Crystal	Symmetry	System	Theory	Remark	Result	experiment
Ca₁₀O₂₆P₆	#147	-	DFT (r2SCAN)	-	isochoric specific heat capacity (298 K) 0.725 J/(g K)	-
K₂C₂	#142	-	DFT (r2SCAN)	-	⟨V_Bader⟩(K) 23.3 Å³; ⟨V_Bader⟩(C) 25.0 Å³	-
ZnMg₁₄CaO₁₆	#47	-	DFT (r2SCAN)	-	density of states effective mass for electrons 0.37 m0; effective density of states at the conduction band edge at 300 K 5.6e+18 cm^-3; CB1–CB2 separation 2.20 eV; hole eff. mass 1.3 m0; hole density-of-states effective mass 2.6 m0; effective density of states in the valence band at 300 K 1.1e+20 cm^-3	-
CoMg₃O₆	#148	-	DFT (PBEsol)	-	mean atomic volume 10.1 A^3/atom	-
MoLu₂O₆	#121	-	hybrid DFT (HSE06)	-	computed smallest direct gap 5.11 eV; computed band gap with SOC 4.84 eV; computed smallest same-k valence-to-conduction gap with SOC 5.08 eV	-
Zr₅Sc₅Ge₆	#38	-	DFT (r2SCAN)	-	elastic constant C44 80.9 GPa; elastic constant C55 70.2 GPa; elastic constant C66 71.1 GPa	-
a-Al₂O₃ with a crystalline AuRe metal gate, with 7 interfacial O atoms per nm²	-	-	r²SCAN with HSE06 band edges	a learned potential made the glass; doubtful	Schottky barrier to the valence band 2.228 eV	-
ordered Cs₀.₅Na₂.₅Bi	#71	-	r²SCAN+rVV10	-	crystal density 3.48 g cm⁻³; decomposition energy (negative if stable) 46 meV per atom; atomization energy per atom 1.90 eV atom⁻¹	-
Sc2Fe3Ga	R-3m	-	DFT (r2SCAN)	-	elastic shear modulus 71 GPa; modulus of elasticity 174 GPa	-
ZnSrO₂(102) surface	#62	outermost layer SrO, subsurface Sr	DFT (r2SCAN)	-	surface energy γ 1.17 J m-2	-
ordered Rb₀.₅K₀.₅CaAs	#99	-	PET-OMat-S (machine-learned potential)	-	lowest zone-center optical phonon frequency (negative if imaginary) 44.70 cm-1	-
Ti₄CaO₉	#85	-	DFT (r2SCAN)	-	Vzz at the Ca nucleus 3.68 ×10²¹ V/m²; asymmetry parameter η of the Ca EFG tensor 0.00; Ca quadrupolar coupling magnitude 3.63 MHz; position of the highest-frequency peak in the calcium NQR spectrum 0.778 MHz; Vzz at the Ti nucleus -4.85 ×10²¹ V/m²; asymmetry parameter η of the Ti EFG tensor 0.58	-
CdCs₃Br₅	#140	-	r²SCAN+rVV10	-	E_hull 12 meV per atom; atomization energy per atom 2.97 eV atom⁻¹; crystal density 4.31 g cm⁻³	-
amorphous O-La (40 at.% La, balance O)	-	Au atom occupying a La site, ⟨…⟩ over sites	hybrid DFT (HSE06)	this method missed its lab check; a learned potential made the glass	+1 → 0 charge transition level above the valence band top, atoms fixed in the relaxed structure of charge state +1 2.08 eV; E_CBM − ε_vert(+1→0) 2.68 eV; 0 → -1 charge transition level above the valence band top, atoms fixed in the relaxed structure of charge state 0 4.21 eV; E_CBM − ε_vert(0→-1) 0.53 eV; -1 → 0 charge transition level above the valence band top, atoms fixed in the relaxed structure of charge state -1 0.32 eV; E_CBM − ε_vert(-1→0) 4.45 eV	-
Ca₂BaSbAs	#99	-	DFT (r2SCAN)	-	refractive index for light polarized perpendicular to the c axis 2.522; refractive index for light polarized along the c axis 2.431	-
perovskite KMgF3	Pm-3m	+2.25% shear strain between [001] and [110]	DFT (r2SCAN)	-	lowest zone-center optical phonon frequency (negative if imaginary) 156.7 cm-1; mean κ_lat (T = 300 K) 7.699 W/m-K; Tr(κL)/3 at 300 K with zero isotopic mass variance 7.770 W/m-K	unstrained KMgF3 (Pm-3m): thermal conductivity = 10 W/(m K) (295 K)
rock-salt InSe(100) surface	-	outermost layer InSe, subsurface InSe	DFT (r2SCAN)	-	surface energy γ 0.26 J m-2	-
Al₆AuRu₅	#71	-	DFT (r2SCAN)	-	average QTAIM charge of Ru -2.14 e; average QTAIM charge of Au -1.65 e; average QTAIM charge of Al 2.06 e	-
PuIn₂TlCl₆	#14	-	r²SCAN+U	-	E_hull 38 meV per atom; crystal density 4.53 g cm⁻³	-
MnTi₃	#63	-	DFT (r2SCAN)	-	interband ε2 at 3 eV 19; interband ε2 at 5 eV 6.3	-
Tm₂(C₂O₄)₃·6H₂O	#2	-	r²SCAN+rVV10	4f levels left out	E_hull 21 meV per atom; crystal density 3.32 g cm⁻³	-
cubic RhSi(110)/orthorhombic Ca₂SnO₄(101) interface, lattice match 2	-	-	r²SCAN+rVV10	this method failed a lab check: work of separation	ideal work of separation 1.62 J m-2	-
Al-terminated V₂AlC(0001)/AgMg(110) interface	-	-	r²SCAN+rVV10	-	ideal work of separation 2.36 J m-2; Wad (capped at 2γ_metal) 2.18 J m-2; angle of contact 0 degrees; interlayer distance at the interface 2.30 Å	-
SrOBr	#12	-	MACE-MPA-0+D3(BJ) (machine-learned potential)	-	lowest zone-center optical phonon frequency (negative if imaginary) 63.48 cm-1	-